Computed values

ordered Al0.75Ga0.25Sb (P-43m) was studied in GGA-PBEsol, where its mean coefficient of linear thermal expansion at room temperature equals 4.587 ×10⁻⁶ K⁻¹, its thermodynamic Grüneisen parameter γth at room temperature equals 0.561, its molar heat capacity at constant pressure and 300 K equals 46.16 J/(mol K) and its entropy at 298.15 K equals 69.28 J/(mol K). Within GGA-PBEsol, platinum (Pt) (Fm-3m) is found to have a mean coefficient of linear thermal expansion at room temperature of 8.242 ×10⁻⁶ K⁻¹, a thermodynamic Grüneisen parameter γth at room temperature of 2.567, a molar heat capacity at constant pressure and 300 K of 25.78 J/(mol K) and an entropy at 298.15 K of 40.66 J/(mol K). When Pt (Fm-3m) is measured, the linear thermal expansion coefficient is 8.9 10⁻⁶/K (99.9% pure), the Grüneisen parameter is 2.6, the heat capacity is 26.1 J/(mol K) (at STP) and the standard entropy is 10 cal/(mol K) (fcc). Hf1 S1 Si1 (P4/nmm) was studied in PET-OMAD-S (machine-learned potential), where its mean coefficient of linear thermal expansion at room temperature equals 7.724 ×10⁻⁶ K⁻¹, its thermodynamic Grüneisen parameter γth at room temperature equals 1.395, its molar heat capacity at constant pressure and 300 K equals 66.93 J/(mol K) and its entropy at 298.15 K equals 77.04 J/(mol K). Ba1 Mg2 Sb2 (C2/m) was studied in GGA-PBEsol, where its mean coefficient of linear thermal expansion at room temperature equals 13.42 ×10⁻⁶ K⁻¹, its thermodynamic Grüneisen parameter γth at room temperature equals 1.271, its molar heat capacity at constant pressure and 300 K equals 121.15 J/(mol K) and its entropy at 298.15 K equals 195.20 J/(mol K). Within GGA-PBEsol, K (Im-3m) (remark: doubtful) is found to have a mean coefficient of linear thermal expansion at room temperature of 61.92 ×10⁻⁶ K⁻¹, a thermodynamic Grüneisen parameter γth at room temperature of 1.171, a molar heat capacity at constant pressure and 300 K of 26.99 J/(mol K) and an entropy at 298.15 K of 62.07 J/(mol K). Experiment gives it a linear thermal expansion coefficient of 84 10⁻⁶/K (A2 (bcc), 273 to 323 K), a Grüneisen parameter of 1.34 (bcc), a heat capacity of 29 J/(mol K) (bcc, 298 K) and a standard entropy of 15.2 cal/(mol K) (298 K, heat capacity integration). ordered Mg2Sn0.25Si0.75 (Pm-3m) was studied in GGA-PBEsol, where its mean coefficient of linear thermal expansion at room temperature equals 14.55 ×10⁻⁶ K⁻¹, its thermodynamic Grüneisen parameter γth at room temperature equals 1.362, its molar heat capacity at constant pressure and 300 K equals 69.63 J/(mol K) and its entropy at 298.15 K equals 83.34 J/(mol K). ordered ScSb0.75P0.25 (Pm-3m) was studied in GGA-PBEsol, where its mean coefficient of linear thermal expansion at room temperature equals 14.10 ×10⁻⁶ K⁻¹, its thermodynamic Grüneisen parameter γth at room temperature equals 1.943, its molar heat capacity at constant pressure and 300 K equals 48.02 J/(mol K) and its entropy at 298.15 K equals 67.06 J/(mol K). PdIn (Pm-3m) was studied in GGA-PBEsol, where its mean coefficient of linear thermal expansion at room temperature equals 17.33 ×10⁻⁶ K⁻¹, its thermodynamic Grüneisen parameter γth at room temperature equals 2.971, its molar heat capacity at constant pressure and 300 K equals 51.42 J/(mol K) and its entropy at 298.15 K equals 89.20 J/(mol K). L12 PtAu3 was studied in GGA-PBEsol, where its mean coefficient of linear thermal expansion at room temperature equals 12.15 ×10⁻⁶ K⁻¹, its thermodynamic Grüneisen parameter γth at room temperature equals 2.912, its molar heat capacity at constant pressure and 300 K equals 102.04 J/(mol K) and its entropy at 298.15 K equals 181.24 J/(mol K). Within PET-OMAD-S (machine-learned potential), galena (PbS) (Fm-3m) is found to have a mean coefficient of linear thermal expansion at room temperature of 22.45 ×10⁻⁶ K⁻¹, a thermodynamic Grüneisen parameter γth at room temperature of 2.293, a molar heat capacity at constant pressure and 300 K of 50.70 J/(mol K) and an entropy at 298.15 K of 92.40 J/(mol K). In experiments on PbS (Fm-3m), the linear thermal expansion coefficient is 20.14 10⁻⁶/K (galena, 313 K), the Grüneisen parameter is 1.94 (298 K, from measured expansion, compressibility, heat capacity), the heat capacity is 49.5 J/(mol K) (298 K) and the standard entropy is 91.3 J/(mol K) (cubic, 298 K). Within GGA-PBE, rock-salt calcium sulphide (CaS) (Fm-3m) is found to have a mean coefficient of linear thermal expansion at room temperature of 14.29 ×10⁻⁶ K⁻¹, a thermodynamic Grüneisen parameter γth at room temperature of 1.495, a molar heat capacity at constant pressure and 300 K of 47.14 J/(mol K) and an entropy at 298.15 K of 57.46 J/(mol K). When CaS (Fm-3m) is measured, the linear thermal expansion coefficient is 14.7 10⁻⁶/K (273 to 1123 K), the heat capacity is 47.4 J/(mol K) (300 K) and the standard entropy is 56.5 J/(mol K) (B1, 298 K). B2 MgTl was studied in LDA, where its mean coefficient of linear thermal expansion at room temperature equals 28.05 ×10⁻⁶ K⁻¹, its thermodynamic Grüneisen parameter γth at room temperature equals 2.079, its molar heat capacity at constant pressure and 300 K equals 51.72 J/(mol K) and its entropy at 298.15 K equals 96.24 J/(mol K). Within GGA-PBEsol, CdO (Fm-3m) (at 2 GPa) is found to have a mean coefficient of linear thermal expansion at room temperature of 11.38 ×10⁻⁶ K⁻¹, a thermodynamic Grüneisen parameter γth at room temperature of 1.857, a molar heat capacity at constant pressure and 300 K of 45.32 J/(mol K) and an entropy at 298.15 K of 56.18 J/(mol K). In experiments on CdO (Fm-3m) at ambient pressure, the linear thermal expansion coefficient is 14.33 10⁻⁶/K (305 to 1005 K), the heat capacity is 42.97 J/(mol K) (298 K) and the standard entropy is 54.8 J/(mol K) (298.15 K, evaluated compilation). ordered PbTe0.25Se0.75 (Pm-3m) was studied in GGA-PBEsol, where its mean coefficient of linear thermal expansion at room temperature equals 24.52 ×10⁻⁶ K⁻¹, its thermodynamic Grüneisen parameter γth at room temperature equals 2.764, its molar heat capacity at constant pressure and 300 K equals 52.22 J/(mol K) and its entropy at 298.15 K equals 105.92 J/(mol K). Within GGA-PBEsol, B1 table salt (NaCl) is found to have a mean coefficient of linear thermal expansion at room temperature of 37.75 ×10⁻⁶ K⁻¹, a thermodynamic Grüneisen parameter γth at room temperature of 1.633, a molar heat capacity at constant pressure and 300 K of 50.48 J/(mol K) and an entropy at 298.15 K of 71.80 J/(mol K). Measurements on it find a linear thermal expansion coefficient of 40 10⁻⁶/K (halite, 273 to 373 K), a Grüneisen parameter of 1.63 (298 K, from measured expansion, compressibility, heat capacity), a heat capacity of 50.8 J/(mol K) (293 K) and a standard entropy of 72.5 J/(mol K) (halite, 298 K). rock-salt NbC (Fm-3m) was studied in GGA-PBEsol, where its mean coefficient of linear thermal expansion at room temperature equals 5.635 ×10⁻⁶ K⁻¹, its thermodynamic Grüneisen parameter γth at room temperature equals 1.938, its molar heat capacity at constant pressure and 300 K equals 37.54 J/(mol K) and its entropy at 298.15 K equals 35.18 J/(mol K). In experiments on it, the linear thermal expansion coefficient is 6.65 10⁻⁶/K (293 to 1373 K), the heat capacity is 36.8 J/(mol K) (298 K) and the standard entropy is 8.38 cal/(mol K) (NaCl type, 298 K). Within PET-OMAD-S (machine-learned potential), rock-salt ZrC (Fm-3m) (at 4 GPa) is found to have a mean coefficient of linear thermal expansion at room temperature of 4.747 ×10⁻⁶ K⁻¹, a thermodynamic Grüneisen parameter γth at room temperature of 1.308, a molar heat capacity at constant pressure and 300 K of 37.80 J/(mol K) and an entropy at 298.15 K of 33.78 J/(mol K). Measurements on ZrC (Fm-3m) at ambient pressure find a heat capacity of 38 J/(mol K). Measurements on ZrC (cubic, Fm-3m) at ambient pressure find a standard entropy of 33.3 J/(mol K) (298 K). Measurements on ZrC (face-centred cubic, Fm-3m) at ambient pressure find a linear thermal expansion coefficient of 6.7 10⁻⁶/K (293 to 873 K). ordered Zr0.5Ti0.5C (P4/mmm) was studied in PET-OMAD-S (machine-learned potential), where its mean coefficient of linear thermal expansion at room temperature equals 8.097 ×10⁻⁶ K⁻¹, its thermodynamic Grüneisen parameter γth at room temperature equals 2.016, its molar heat capacity at constant pressure and 300 K equals 37.60 J/(mol K) and its entropy at 298.15 K equals 31.60 J/(mol K). Within PET-OMAD-S (machine-learned potential), metallic lithium (Li) (Fm-3m) is found to have a mean coefficient of linear thermal expansion at room temperature of 39.45 ×10⁻⁶ K⁻¹, a thermodynamic Grüneisen parameter γth at room temperature of 0.856, a molar heat capacity at constant pressure and 300 K of 23.29 J/(mol K) and an entropy at 298.15 K of 26.66 J/(mol K). When Li (Im-3m) is measured, the Grüneisen parameter is 0.81, the heat capacity is 25 J/(mol K) (273 to 373 K, mean over 0-100 C) and the standard entropy is 28 J/(mol K) (298.2 K, heat capacity integration). When Li (bcc, Im-3m) is measured, the linear thermal expansion coefficient is 46 10⁻⁶/K (300 K). zinc-blende BeSe (F-43m) (at 4 GPa) was studied in GGA-PBEsol, where its mean coefficient of linear thermal expansion at room temperature equals 5.269 ×10⁻⁶ K⁻¹, its thermodynamic Grüneisen parameter γth at room temperature equals 0.764, its molar heat capacity at constant pressure and 300 K equals 38.44 J/(mol K) and its entropy at 298.15 K equals 41.86 J/(mol K). Within GGA-PBEsol, antifluorite disodium sulfide (Na2S) is found to have a mean coefficient of linear thermal expansion at room temperature of 24.98 ×10⁻⁶ K⁻¹, a thermodynamic Grüneisen parameter γth at room temperature of 1.317, a molar heat capacity at constant pressure and 300 K of 72.54 J/(mol K) and an entropy at 298.15 K of 95.22 J/(mol K). Experiment gives it a heat capacity of 79.45 J/(mol K) (298 K) and a standard entropy of 97.1 J/(mol K) (298 K). Within LDA, rock-salt zirconium mononitride (ZrN) (at 10 GPa) is found to have a mean coefficient of linear thermal expansion at room temperature of 4.758 ×10⁻⁶ K⁻¹, a thermodynamic Grüneisen parameter γth at room temperature of 1.644, a molar heat capacity at constant pressure and 300 K of 38.54 J/(mol K) and an entropy at 298.15 K of 34.80 J/(mol K). Experimentally, ZrN (Fm-3m) at ambient pressure has a linear thermal expansion coefficient of 7.24 10⁻⁶/K (293 to 1373 K, porosity 4.4%) and a standard entropy of 38.86 J/(mol K) (298 K). Experimentally, ZrN (rock salt, Fm-3m) at ambient pressure has a heat capacity of 39.6 J/(mol K). Within GGA-PBEsol, alpha-aluminium (Al) is found to have a mean coefficient of linear thermal expansion at room temperature of 19.66 ×10⁻⁶ K⁻¹, a thermodynamic Grüneisen parameter γth at room temperature of 2.043, a molar heat capacity at constant pressure and 300 K of 23.89 J/(mol K) and an entropy at 298.15 K of 26.96 J/(mol K). In experiments on Al (Fm-3m), the linear thermal expansion coefficient is 23.6 10⁻⁶/K (wrought), the Grüneisen parameter is 2.17 (298 K, from thermal expansion data), the heat capacity is 24.2 J/(mol K) (fcc, 298 K) and the standard entropy is 28.33 J/(mol K) (298.15 K). zinc-blende CdTe (F-43m) was studied in GGA-PBEsol, where its mean coefficient of linear thermal expansion at room temperature equals 5.368 ×10⁻⁶ K⁻¹, its thermodynamic Grüneisen parameter γth at room temperature equals 0.568, its molar heat capacity at constant pressure and 300 K equals 48.82 J/(mol K) and its entropy at 298.15 K equals 94.86 J/(mol K). In the lab, CdTe (F-43m) shows a linear thermal expansion coefficient of 5 10⁻⁶/K (300 K), a Grüneisen parameter of 0.52 (high-temperature value, thermal expansion), a heat capacity of 49.2 J/(mol K) (cubic, 300 K) and a standard entropy of 100 J/(mol K) (single crystal, 298 K). Within PET-OMAD-S (machine-learned potential), KH (Fm-3m) (remark: doubtful) is found to have a mean coefficient of linear thermal expansion at room temperature of 45.69 ×10⁻⁶ K⁻¹, a thermodynamic Grüneisen parameter γth at room temperature of 1.399, a molar heat capacity at constant pressure and 300 K of 39.62 J/(mol K) and an entropy at 298.15 K of 52.48 J/(mol K). When KH (Fm-3m) is measured, the linear thermal expansion coefficient is 36 10⁻⁶/K (295 K, quoted from Handbook of Physical Quantities) and the heat capacity is 37.91 J/(mol K). Within GGA-PBEsol, ordered KBr0.5Cl0.5 (P4/mmm) is found to have a mean coefficient of linear thermal expansion at room temperature of 40.35 ×10⁻⁶ K⁻¹, a thermodynamic Grüneisen parameter γth at room temperature of 1.655, a molar heat capacity at constant pressure and 300 K of 51.80 J/(mol K) and an entropy at 298.15 K of 90.62 J/(mol K). Within GGA-PBEsol, face-centered cubic strontium (Sr) is found to have a mean coefficient of linear thermal expansion at room temperature of 22.70 ×10⁻⁶ K⁻¹, a thermodynamic Grüneisen parameter γth at room temperature of 1.074, a molar heat capacity at constant pressure and 300 K of 25.22 J/(mol K) and an entropy at 298.15 K of 52.88 J/(mol K). Experimentally, it has a linear thermal expansion coefficient of 23 10⁻⁶/K (fcc, 293 K), a Grüneisen parameter of 1.1 (298 K, approximate), a heat capacity of 26.84 J/(mol K) (298.15 K, assessed calorimetry) and a standard entropy of 54.4 J/(mol K) (298 K). As1 Ga4 N3 (P-43m) was studied in GGA-PBEsol, where its mean coefficient of linear thermal expansion at room temperature equals 5.890 ×10⁻⁶ K⁻¹, its thermodynamic Grüneisen parameter γth at room temperature equals 0.997, its molar heat capacity at constant pressure and 300 K equals 162.24 J/(mol K) and its entropy at 298.15 K equals 173.84 J/(mol K). Within LDA, As1 B2 N1 (P-4m2) is found to have a mean coefficient of linear thermal expansion at room temperature of 4.707 ×10⁻⁶ K⁻¹, a thermodynamic Grüneisen parameter γth at room temperature of 1.164, a molar heat capacity at constant pressure and 300 K of 59.00 J/(mol K) and an entropy at 298.15 K of 42.40 J/(mol K). rock-salt RbCl (Fm-3m) was studied in GGA-PBEsol, where its mean coefficient of linear thermal expansion at room temperature equals 37.92 ×10⁻⁶ K⁻¹, its thermodynamic Grüneisen parameter γth at room temperature equals 1.630, its molar heat capacity at constant pressure and 300 K equals 51.72 J/(mol K) and its entropy at 298.15 K equals 95.28 J/(mol K). Experimentally, it has a linear thermal expansion coefficient of 38.13 10⁻⁶/K (powder, 293 to 463 K, X-ray diffraction), a Grüneisen parameter of 1.609 (rock salt, 295 K), a heat capacity of 52.3 J/(mol K) (298.15 K) and a standard entropy of 95.9 J/(mol K) (298.15 K, evaluated compilation). Within GGA-PBEsol, face-centered cubic rhenium (Re) is found to have a mean coefficient of linear thermal expansion at room temperature of 6.381 ×10⁻⁶ K⁻¹, a thermodynamic Grüneisen parameter γth at room temperature of 2.663, a molar heat capacity at constant pressure and 300 K of 25.12 J/(mol K) and an entropy at 298.15 K of 38.77 J/(mol K). In the lab, Re (P63/mmc) shows a Grüneisen parameter of 2.44, a heat capacity of 25.5 J/(mol K) (298.15 K, evaluated compilation) and a standard entropy of 8.73 cal/(mol K) (298.15 K). In the lab, Re (hcp, P63/mmc) shows a linear thermal expansion coefficient of 6.8 10⁻⁶/K (293 to 1273 K). Within GGA-PBEsol, magnesium telluride (MgTe) (Fm-3m) is found to have a mean coefficient of linear thermal expansion at room temperature of 18.61 ×10⁻⁶ K⁻¹, a thermodynamic Grüneisen parameter γth at room temperature of 1.819, a molar heat capacity at constant pressure and 300 K of 49.42 J/(mol K) and an entropy at 298.15 K of 79.36 J/(mol K). When MgTe (phase not stated) is measured, the standard entropy is 74.5 J/(mol K) (298 K).